NaCu9 [P4/nmm] | r2SCAN+rVV10 | volume 13.8 A^3/atom
Tl4NpSe4 [C2/m] | r2SCAN+rVV10 | volume 30.2 A^3/atom
PtS2 [P63mc] | PET-MAD-S 1.6+D3(BJ) (machine-learned potential) | volume 18.9 A^3/atom; vs experiment: PtS2 (P-3m1): volume 18.26 Å³/atom (diffraction)
Ag2CdSnSe3Te [Amm2] | PBEsol | volume 28.7 A^3/atom